Simulation summary

We ran HSE06 on tetragonal BiY₂O₂ (I4/mmm) and found that its average DOS within approximately ±0.2 eV of the Fermi level is 0.101 states/eV per atom.
We ran r2SCAN+rVV10 on trigonal MoWTe₂Se₂ (P3m1) and found that its energy above hull (E_hull) is 53 meV/atom, its cohesion energy is 4.54 eV/atom, its ρ is 8.33 g/cc and its energy of formation including the spin-orbit interaction is -0.390 eV/atom.
We ran r2SCAN on orthorhombic Rh₅YAs₂ (Immm) and found that its principal EFG component V_zz at the Y site is 5.74 ×10²¹ V/m², its η_Q(Y) is 0.13, its principal EFG component V_zz at the As site is 9.78 ×10²¹ V/m², its η_Q(As) is 0.45, its size of the As NMR quadrupolar coupling C_Q is 73.5 MHz and its highest ν_NQR(As) is 38.0 MHz.
We ran HSE06 on the (110) surface of Co3CuAl4 (P2/m) (4.6 Å film) (remark: doubtful: it includes the strain energy of another functional's geometry) and found that its γ_surf is 1.37 J m⁻².
When orthorhombic CoNa₂S₂ (Ibam) (at a temperature of 300 K) is calculated with r2SCAN, the lattice thermal conductivity κ_L in the a direction is 2.0 W/m·K, the b-direction phonon thermal conductivity k_ph is 1.4 W/m·K and the κ_L,c is 1.8 W/m·K.
We ran r2SCAN+rVV10 on sodium(100)/indium(001) and found that its interfacial work of separation is 0.931 J m⁻², its d_min (film–substrate) is 3.17 Å and its contact potential difference is -1.40 eV.
When tetragonal Ga₄Ni₅V (P4/mmm) is calculated with r2SCAN + spin-orbit coupling, the m_L(V) with spins along the c direction is -0.003 μ_B and the vanadium orbital moment m_orb for S ∥ a is -0.004 μ_B.
When interstitial F in amorphous Nb2O5 (mean over sites) is calculated with HSE06 (remark: this method failed its lab check; a learned potential made the glass), the trap level E_t − E_v (0/1-) is 0.91 eV and the trap depth E_c − E_t (0/1-) is 3.41 eV.
When orthorhombic Zn₂Mg₃Cu (Amm2) is calculated with PBEsol, the B_0 is 32 GPa.
We ran r2SCAN on the rhombohedral GaAuO₂(11-20) surface (R-3m) (outermost layer GaAuO2, subsurface GaAuO2) and found that its perpendicular relaxation of the outermost gold atoms away from the slab's central plane is 0.01 Å, its perpendicular relaxation of the outermost gallium atoms away from the slab's central plane is -0.20 Å and its perpendicular relaxation of the outermost oxygen atoms away from the slab's central plane is 0.02 Å.
When orthorhombic Y₂LaS₄ (Cmcm) is calculated with r2SCAN, the Bader partial charge averaged over La sites is 1.84 e, the Bader partial charge averaged over Y sites is 1.93 e and the Bader partial charge averaged over S sites is -1.43 e.
We ran r2SCAN on P_Si substitutional impurity at the TiSi(111)∥Si(001) interface (1.12·10¹⁴ at./cm²) (remark: an idealized interface; this method failed its lab check) and found that its dopant-induced shift of the electron Schottky barrier is -0.01 eV.
When Tl2Zr3OF12 (R-3m) is calculated with r2SCAN, the ΔH_f is -3.62 eV/atom.
We ran PBEsol on rhombohedral ScSbCr₂O₆ (R3) (remark: not the ground state; without LO-TO splitting) and found that its highest Γ-point phonon frequency is 622 cm⁻¹.
When tetragonal In₅RhCe (P4/mmm) is calculated with r2SCAN+rVV10, the lattice parameter along the a axis is 4.660 Å and the unit-cell parameter c is 7.491 Å. When In5RhCe (P4/mmm) is measured, a = 4.652, c = 7.542 Å (x-ray diffraction).
We ran PBEsol on tetragonal ordered Mg₀.₅Hg₀.₅Te (P-4m2) and found that its V/N is 34.0 A^3/atom.
We ran QSGW on orthorhombic HfSr₂S₄ (Pbam) and found that its computed E_gap is 3.06 eV.
When tetragonal MgTl₃Cl₅ (I4/mcm) is calculated with r2SCAN+rVV10, the energy above hull (E_hull) is 32 meV/atom, the cohesion energy is 3.25 eV/atom, the ρ is 5.42 g/cc and the energy of formation including the spin-orbit interaction is -1.474 eV/atom.
When Ga vacancy in Ga2O3 (Pbcn) is calculated with HSE06, the trap level E_t − E_v (1+/1-) is 1.95 eV, the trap depth E_c − E_t (1+/1-) is 2.34 eV, the trap level E_t − E_v (1-/3-) is 2.14 eV and the trap depth E_c − E_t (1-/3-) is 2.16 eV.
When trigonal HfY₂As₃ (P-3m1) is calculated with r2SCAN, the ε_2^inter(3 eV) is 11 and the ε_2^inter(5 eV) is 9.7.
We ran r2SCAN+rVV10 shifted to the HSE06 gap on triclinic V₂Bi₄O₁₁ (P1) and found that its threshold energy for direct absorption of 1 per micrometer is 4.05 eV, its computed onset–gap separation (E_onset − E_gap) is 0.03 eV, its threshold energy for direct absorption of 10 per micrometer is 4.27 eV, its linear absorption coefficient (direct transitions, 589 nm) is 0.00 per μm and its photovoltaic efficiency limit of a 0.5 μm film from direct optical transitions is 0.0 %.
When tetragonal SnNi₆Sb (P4/mmm) is calculated with r2SCAN, the unscreened free-carrier plasma energy ħω_p is 3.11 eV, the minimum Drude plasma frequency over polarization directions is 2.93 eV, the lowest plasmon energy is 16.67 eV, the plasmonic figure of merit −ε′/ε″ at 633 nm is 0.61, the α_s (opaque sample) is 38 % and the visible transmittance T_vis at a film thickness of 10 nm is 28 %.
We ran r2SCAN+U on trigonal CeCaLiCl₆ (P-31c) and found that its ΔH_f is -2.53 eV/atom.
When N on O's site next to a vacancy of Zn in InGaZnO4 (P2/m) (an ordered alloy) is calculated with HSE06 (remark: N_O–v_Zn(+2) can rearrange into a lower defect; the host may rearrange around N_O–v_Zn(+2); the host may rearrange around N_O–v_Zn(+1); N_O–v_Zn can rearrange into a lower defect), the trap level E_t − E_v (2+/1+) is 1.92 eV and the trap depth E_c − E_t (2+/1+) is 1.06 eV.
We ran r2SCAN and HSE06 on Ag(O2)F (C2221) and found that its maximum e_33 over all directions is 0.41 C/m², its magnitude of the hydrostatic piezoelectric coefficient d_h is 0.0 pC/N and its largest squared electromechanical coupling coefficient for thickness vibration is 7.0 %.
When the rhombohedral AlFe₄VSi₂(10-11) surface (R-3m) (outermost layer a half layer of Al, subsurface Fe, from the bulk band edges) is calculated with r2SCAN, the surface IP is 4.26 eV.
When Hf3Ru3GeSi2 (P-62m) is calculated with r2SCAN, the plasma energy ħω_p is 4.07 eV, the rms electron group velocity at E_F is 5.22 ×10⁵ m/s, the resistivity–mean free path product (ρλ) is 16.1 ×10⁻¹⁶ Ω m², the smallest principal plasma frequency is 2.18 eV, the largest principal plasma frequency is 6.33 eV and the resistivity–mean free path product along the best axis is 7.13 ×10⁻¹⁶ Ω m².
When p-type carriers in monoclinic AgBO₂ (silver metaborate) (C2/c) is calculated with HSE06 + spin-orbit coupling, the thermoelectric power at 600 K and a carrier density of 1e+18 cm⁻³ is 743 uV/K, the thermoelectric power at 600 K and a carrier density of 1e+19 cm⁻³ is 545 uV/K, the thermoelectric power at 600 K and a carrier density of 1e+20 cm⁻³ is 349 uV/K and the thermoelectric power at 600 K and a carrier density of 1e+21 cm⁻³ is 168 uV/K.
When tetragonal ZrScAs (P4/nmm) is calculated with r2SCAN, the lightness (L*) is 69, the redness (a*) is 3, the color parameter b* is -4 and the CIELAB chroma C* is 5.
We ran r2SCAN on tetragonal GaCd₂LiS₄ (I-42m) (-3% biaxial strain parallel to (001)) and found that its E_strain is 6.276 meV/atom and its mean in-plane normal stress in the tension-positive convention is -1.528 GPa.
We ran r2SCAN on tetragonal Ti₂Sb (I4/mmm) and found that its N(E_F) is 0.74 per eV per atom.
When orthorhombic Ag₄BaS₃ (Cmcm) is calculated with r2SCAN + spin-orbit coupling, the SOC-induced valence-band spin splitting is 0.00 meV, the valence-band spin-splitting coefficient α is 0.00 eV Å, the spin splitting Δ_CB is 0.00 meV and the spin-splitting coefficient α for conduction electrons is 0.00 eV Å.